tetragonal ordered Ba0.2Ca0.8Ag (space group #123) / r²SCAN / bare conduction-electron plasma energy Ep: 4.79 eV / minimum unscreened plasma energy over polarizations: 4.26 eV / first (lowest) plasmon energy: 7.13 eV / plasmonic quality factor −ε1/ε2 at 633 nm: 0.50 / αs (opaque sample): 33 % / visible light transmittance of a 10 nm film: 44 %
La2Rh3Bi2 (space group I213) / r²SCAN / volume-normalized absorption cross section of a small nanosphere in water (400–700 nm): 15 μm²/μm³ / volume-normalized absorption cross section of a small nanosphere in water (700–1350 nm): 6.3 μm²/μm³
tetragonal ordered In0.5Ga0.25Al0.25P (space group #82) / r2SCAN+D4 / static k value: 11.5
monoclinic VMo2PtTe8 (space group #10) / r2SCAN+rVV10 / formation energy: -0.22 eV atom⁻¹
triclinic C11H17Br2InN4OS (space group #2) / r2SCAN+rVV10 / hole mass 7° off [10−1]: 1.6 mₑ / hole mass 30° off [101]: 7.2 mₑ / effective mass of holes at 2° to the b-axis: 11 mₑ
diamond cubic elemental silicon (space group #227), oxygen–zinc defect pair (O(i)–Zn(Si)) / r²SCAN / acceptor ionization energy (0/-1): 0.59 eV / (-1/-2) thermodynamic transition level above the valence band edge: 0.72 eV
tetragonal ordered Ge0.5SiSn0.5C (space group #119) / GGA-PBEsol / formation energy: 0.44 eV atom⁻¹
tetragonal TaW4Si10 (space group #139) / r²SCAN / bare conduction-electron plasma energy Ep: 3.13 eV / minimum unscreened plasma energy over polarizations: 2.31 eV / αs (opaque sample): 55 % / visible light transmittance of a 10 nm film: 23 % / spectral width of the hyperbolic regime: 0.00 eV / mean ε2 over 800–2500 nm (interband only, no Drude term): 9.3
delafossite copper(I) gallium oxide, +0.8% uniaxial strain along [0001] / GGA-PBEsol / lowest Γ-point phonon frequency excluding acoustic modes (imaginary reported as negative): 130.5 cm-1 / mean electronic dielectric constant ε∞: 5.967 / mean long-wavelength refractive index: 2.443 / refractive index difference ne − no: -0.286
monoclinic tribarium tungstate (space group #14) / r²SCAN (remark: without LO-TO splitting) / highest phonon wavenumber at q = 0 (without LO–TO splitting): 787 cm-1
monoclinic BaWO3(SeO3) (space group #14) / r²SCAN / energy separation ΔE to the next valence band: 0.00 eV
Sc0.5Ru0.5Al (space group #221), disordered solid solution / r²SCAN (remark: The cell didn't keep the structure that is given, since its atoms moved up to 1.5 Å from their sites and it was strained by 7%, so its values are those of a distorted form) / average length of the ruthenium–aluminum bonds in this structure: 2.69 Å / average length of the scandium–aluminum bonds in this structure: 2.95 Å
ZrNiCuAl (space group F-43m), Ga substituting for Al, 1 in 8 / r²SCAN / a-axis length: 6.136 Å / mean dopant-site bond length (CN = 8): 2.685 Å / relative change in mean atomic volume: -0.132 %
cubic Fr2AgGaF6 (space group #225) / r²SCAN / Fr-site Vzz: 0.00 ×10²¹ V/m² / Ag-site Vzz: 0.00 ×10²¹ V/m² / Ga-site Vzz: 0.00 ×10²¹ V/m² / F-site Vzz: 10.9 ×10²¹ V/m² / EFG asymmetry (F): 0.00
orthorhombic ScZr2N2 (space group #71) / r²SCAN / Sc-site Vzz: 3.23 ×10²¹ V/m² / EFG asymmetry (Sc): 0.36 / modulus of the scandium nuclear quadrupole coupling e²Qq/h: 17.2 MHz / highest zero-field quadrupole resonance frequency of the Sc nuclei: 3.64 MHz / Zr-site Vzz: -5.33 ×10²¹ V/m² / EFG asymmetry (Zr): 0.34
tetragonal YC2 (space group I4/mmm), +1% biaxial strain in the (001) plane / GGA-PBEsol / cell volume per atom: 13.7 Å3/atom; vs measured: unstrained YC2 (I4/mmm): volume 13.95 Å³/atom (diffraction)
orthorhombic BaHoAgSe2S (space group #63) / HSE (remark: 4f levels left out) / theoretical bandgap energy: 2.12 eV
orthorhombic Ca6PtAg (space group #38) / HSE / lowest Γ-point phonon frequency excluding acoustic modes (imaginary reported as negative): 53.43 cm-1
NbVO4 (space group C2/m), (010) surface, ending in half a plane of NbVO4 over NbVO4, from the bulk band edges / r2SCAN+U / surface electron affinity χ: 3.54 eV
triclinic Sr2MnAlS5 (space group #1) / r²SCAN / first-neighbor distance r(Al–S): 2.19 Å / first-neighbor distance r(Mn–S): 2.33 Å / first-neighbor distance r(Sr–S): 2.93 Å
NbRh3 (space group Pm-3m), at 600 K / r²SCAN / wavenumber below which vibrational modes carry 50% of the heat current: 135 cm-1 / wavenumber below which vibrational modes carry 90% of the heat current: 180 cm-1
monoclinic Rb2Au2Sn (space group #15) / HSE / theoretical bandgap energy: 0.00 eV
orthorhombic Ti3NiIr2InAl2 (space group #38) / r²SCAN / volume-normalized absorption cross section of a small nanosphere in water (400–700 nm): 11 μm²/μm³ / volume-normalized absorption cross section of a small nanosphere in water (700–1350 nm): 2.7 μm²/μm³
CaMgCrO4F (space group C2/c) / HSE / highest Cr on-site moment magnitude within atom-centered spheres: 0.78 μB
Mo0.067Ga0.933As (space group #216), disordered solid solution / r²SCAN / formation energy: -0.36 eV atom⁻¹
tetragonal Y2ScAuN (space group #123) / r²SCAN / volume-normalized absorption cross section of a small nanosphere in water (400–700 nm): 18 μm²/μm³ / volume-normalized absorption cross section of a small nanosphere in water (700–1350 nm): 7.9 μm²/μm³
orthorhombic Sr3Ag3Au2 (space group #63) / r²SCAN / ε2^inter(3 eV): 4.7 / ε2^inter(5 eV): 4.2
tetragonal Hf2Pd3Cu (space group #99) / r²SCAN / formation energy: -0.70 eV atom⁻¹
orthorhombic SrIr6In6 (space group #71) / r²SCAN / Sr 4d contribution to N(EF) in states per eV per Sr atom: 0.42 / Ir 5d contribution to N(EF) in states per eV per Ir atom: 1.02 / In 5s contribution to N(EF) in states per eV per In atom: 0.090 / In 5p contribution to N(EF) in states per eV per In atom: 0.31
cubic NaSrMnH6 (space group #216) / HSE / theoretical direct gap Eg^dir: 2.76 eV
trigonal FeBPO4(OH)2 (space group #154) / HSE / theoretical direct gap Eg^dir: 4.05 eV
monoclinic C7H4Br2Se (space group #11) / r2SCAN+D3(BJ) / theoretical bandgap energy: 1.08 eV